DFT results

r²SCAN run on cubic V6IrGa [Pm-3, no. 200] finished: V 3d partial density of states at the Fermi level per eV per V atom = 1.05, Ir 5d partial density of states at the Fermi level per eV per Ir atom = 0.25, Ga 4s partial density of states at the Fermi level per eV per Ga atom = 0.024, Ga 4p partial density of states at the Fermi level per eV per Ga atom = 0.12
SevenNet-l3i5 (machine-learned potential) run on hexagonal MoNi5 [P-62m, no. 189] (remark: without LO-TO splitting) finished: maximum zone-center phonon frequency (no LO-TO splitting) = 251 cm⁻¹
SCAN+rVV10 run on D019 Fe3Sn, +2.4% equibiaxial strain in (0001) finished: average volume per atom = 14.3 Å³/atom; vs expt.: unstrained Fe3Sn (P63/mmc): volume 13.98 Å³/atom (diffraction)
r2SCAN shifted to the HSE06 gap run on trigonal KLiHfF6 [P-31c, no. 163] finished: direct optical absorption onset E_onset at 1 μm⁻¹ = 9.90 eV, theoretical onset energy in excess of the band gap E_g = 0.13 eV, direct optical absorption onset E_onset at 10 μm⁻¹ = 10.13 eV, direct optical absorption coefficient α at λ = 589 nm = 0.00 per μm, η_max of an ideal 0.5 μm thick solar cell (direct transitions only) = 0.0 %
r²SCAN run on CeSn3 [Pm-3m], (100) surface, ending in 2 Sn over CeSn finished: work function Φ = 4.45 eV
r2SCAN+U run on monoclinic LiMn(AsO4)(CO3) [P21, no. 4] finished: Mn 3d electron count per atom (filled states) = 4.8, band center ε_3d − E_VBM of occupied Mn states = -3.69 eV, C 2p electron count per atom (filled states) = 1.4, band center ε_2p − E_VBM of occupied C states = -5.38 eV, As 4s electron count per atom (filled states) = 0.5, band center ε_4s − E_VBM of occupied As states = -8.76 eV
GGA-PBEsol run on hexagonal BiF3 [P63/mmc, no. 194] finished: average volume per atom = 12.8 Å³/atom; vs expt.: BiF3 (Fm-3m): volume 12.10 Å³/atom (295 K, diffraction)
r²SCAN run on tetragonal YCu2O4 [I41/a, no. 88] finished: average on-site plus induced spin moment μ_s per Cu = 0.99 μB
r2SCAN+rVV10 shifted to the HSE06 gap run on PaOSeCl [R3m] finished: long-wavelength refractive index = 2.64, clamped-ion dielectric permittivity ε(∞) = 6.97, 589 nm refractive index = 3.09, Δn(λ → ∞) = 0.259, birefringence value (Δn) at λ = 589 nm = 0.470, direct optical absorption onset E_onset at 1 μm⁻¹ = 2.41 eV
r²SCAN run on LaCu4P3 [P4/nmm] finished: ΔE_f = -0.56 eV/atom
r²SCAN run on tetragonal BaGa2Sn2 [I4/mmm, no. 139] finished: bare intraband plasma frequency ħω_p = 5.46 eV, lowest principal unscreened plasma frequency = 2.58 eV, lowest plasmon energy = 11.44 eV, α_s (opaque sample) = 38 %, T_lum (film thickness 10 nm) = 15 %, hyperbolic bandwidth = 0.18 eV
GGA-PBEsol run on hexagonal Lu5Si3 [P63/mcm, no. 193] finished: average volume per atom = 21.6 Å³/atom; vs expt.: volume 22.35 Å³/atom (diffraction)